Q: What does PBE give for hexagonal CoPdP in P-62m?
A: The net magnetic moment μ is 0.00 μ_B/atom.

Task: estimate the PBEsol on HSE06 bands with spin–orbit coupling result for zincblende indium phosphide ((111) in-plane biaxial strain of +1.5%).
Answer: isotropic average of the electron mobility at T = 300 K 3914 cm²/Vs, mean mobility of electrons parallel to the strained plane at T = 300 K 3955 cm²/Vs, electron mobility perpendicular to the strained plane at 300 K 3832 cm²/Vs, directionally averaged hole mobility at 300 K 292.8 cm²/Vs, average hole drift mobility in the plane of strain at 300 K 116.3 cm²/Vs and hole mobility μ_⊥ at 300 K (perpendicular to the strain plane) 645.6 cm²/Vs
In experiments on unstrained InP (F-43m), the hole mobility is 200 cm²/(V s) (300 K, handbook's upper value for pure samples). In experiments on unstrained InP (cubic, F-43m), the electron mobility is 4600 cm²/(V s) (300 K).

Task: estimate the r²SCAN with spin-orbit coupling, by independent particles and with the shift to HSE06's gap result for Sr2AgPI2 in P63/mmc (gap: HSE06, wavelength: 589, thickness: 500) (remark: rough).
Answer: absorption coefficient α at λ = 589 nm (SOC included) 8.12 per μm

Q: What does r²SCAN give for tetragonal RbKO in P4/nmm?
A: The mean atomic volume is 22.2 Å^3/atom.

Task: estimate the AM05 result for a V_{Zr}^× center in C15 ZrZn2 in Fd-3m (24-atom supercell, Zn-rich conditions) (remark: doubtful: it includes the strain energy of another functional's geometry).
Answer: ΔE_f 0.98 eV

Q: What does DD-r²SCANH with spin-orbit coupling give for monoclinic lead(II,IV) oxide (Pb3O4) in C2/m?
A: The DD-r²SCANH direct–fundamental gap difference E_g,dir − E_g is 0.09 eV.

Q: What does HSE06 give for Li7Mg3Si2 in P-3m1?
A: The net magnetic moment μ is 0.00 μ_B/atom.

Task: estimate the PBEsol result for tetragonal VRuN in P4/nmm.
Answer: theoretical density 8.951 g/cm3, average nearest-neighbor distance 1.999 angstrom, cell length a 2.818 angstrom, lattice constant c 7.757 angstrom and ⟨d_NN⟩ (V site, 5-fold coordination) 2.019 angstrom

Q: What does r²SCAN+rVV10 give for CuC3NH4I in P-1?
A: The vacuum level offset ΔE_vac between the two sides of an isolated layer is 0.00 eV.

Q: What does r²SCAN give for SrCuMnF7 in C2/c?
A: The maximum on-site magnetic moment is 3.20 Bohr magnetons, the saturation magnetization is 0.24 T and the energy of the lowest non-ferromagnetic order relative to the ferromagnetic state is -38 meV per magnetic atom.

Q: What does PET-MAD-S 1.6 (machine-learned potential) give for trigonal palladium ditelluride (PdTe2) in P-3m1 ((0001) in-plane biaxial strain of +1.2%)?
A: The min. optical phonon freq. at Γ (imag. as negative) is 74.34 1/cm.

Task: estimate the r²SCAN+rVV10 result for trigonal Tl2PbZr2S4 in P-3m1.
Answer: net magnetic moment μ 0.00 μ_B/atom